Calculated properties

| crystal | symmetry | case | theory | result | experimental value |
|---|---|---|---|---|---|
| lacunar spinel AlMo₄S₈ | F4̄3m | - | GGA-PBEsol | largest atomic moment 0.15 μB; magnetisation 0.05 T; size of the spin polarisation at Fermi level 59 %; lead of parallel spins over the best other order 4 meV per magnetic atom | - |
| Hf2IrZn | P4/mmm | - | r²SCAN | mean interband ε2 from 800 to 2500 nm 30 | - |
| cubic GaAs (110)/hexagonal K₃P (101̄0) junction | - | - | r²SCAN+rVV10 with HSE06 band edges | valence offset (film less substrate) -0.799 eV; conduction offset (film less substrate) -0.366 eV | - |
| orthorhombic La₂AgSi₃ | Imm2 | - | r²SCAN | absorption of a small sphere in water (400 to 700 nm) 16 μm²/μm³; absorption of a small sphere in water (700 to 1350 nm) 5.9 μm²/μm³ | - |
| orthorhombic Mg₂Ga | Pnma | (101) surface | r²SCAN | work function 3.68 eV | - |
| hexagonal CsMnBr₃ | P6₃/mmc | - | r²SCAN+U+rVV10 | nearest neighbours (Mn–Br) 2.69 Å; nearest neighbours (Cs–Br) 3.78 Å | - |
| trigonal Ca₉As₃N₂ | P3̄m1 | - | r²SCAN | bulk modulus 50 GPa | - |
| monoclinic InIBr | C2 | - | r²SCAN+rVV10 | volume 39.8 Å³ per atom | - |
| monoclinic TlGaSe₂ | - | - | GGA-PBEsol | lattice constant a 10.742 Å; lattice constant b 10.745 Å; lattice constant c 15.511 Å; cell angle β 99.83 degrees | a = 10.772, b = 10.771, c = 15.636 Å (monoclinic layered, literature crystal structure, on the paper's own axes) |
| MgHfN2 | R-3m | at 2.5 GPa | r²SCAN | volume 11.0 Å³ per atom | - |
| Al3B3N3SbP2 | P31m | +1.5% biaxial strain in the (0001) plane | HSE | calculated smallest direct gap 1.250 eV; median energy of the optical transitions 6.690 eV; energy relative to the unstrained cell 6.888 meV/atom; mean in-plane stress, positive in tension 5.897 GPa | - |
| rhombohedral ScCuAu₄Al₂ | R3̄m | - | r²SCAN | elastic constant (C11) 210 GPa; elastic constant (C12) 108 GPa; elastic constant (C13) 104 GPa; elastic constant (C33) 101 GPa; elastic constant (C44) 34.4 GPa; elastic constant (C14) -22.1 GPa | - |